DFT results

Crystal  Space group  System  Theory  Result  observed
SrTh2I6  C2/m, No. 12  -  HSE06 hybrid DFT  calculated least direct gap 0.88 eV  -
Co6Fe3Ge3O16  Cm, No. 8  -  r2SCAN+U  formation energy -1.6 eV/atom  -
LiBeSb  P63mc  -  HSE06 hybrid DFT  volume 17 Å³/atom  volume 16.78 Å³/atom (diffraction)
Sc8O11  P-1, No. 2  -  r2SCAN meta-GGA  electronic permittivity 5.65; lowest optical vibration 98 cm⁻¹; highest vibration at Γ, with the longitudinal shift 694 cm⁻¹; largest principal Born charge of Sc 5.58 e; largest principal refractive index 2.45  -
NaGeP  R3m  -  r2SCAN+rVV10  density 3.28 g/cm³; energy above competing phases -15 meV/atom; cohesive energy 3.28 eV/atom  -
AgO (silver(II) oxide)  P4_2/mmc, No. 131  wavelength: 633, thickness: 10  r2SCAN meta-GGA  yellowness b* -19; chroma C* 21; share of sunlight that a flat surface absorbs 53 %; transmittance of daylight through a film 10 nm thick 69 %; width of the hyperbolic range of photon energy 0.01 eV; contrast of the reflectance between polarisations at 633 nm 15 points  -
rock-salt SrS  Fm-3m  at 8 GPa  HSE06@PBE  calculated smallest direct gap 3.685 eV  SrS (NaCl structure, Fm-3m) at ambient pressure: smallest direct gap 4.83 eV (2 K, at X)
KLiBr2  R-3m  -  r2SCAN+rVV10  volume 27 Å³/atom  -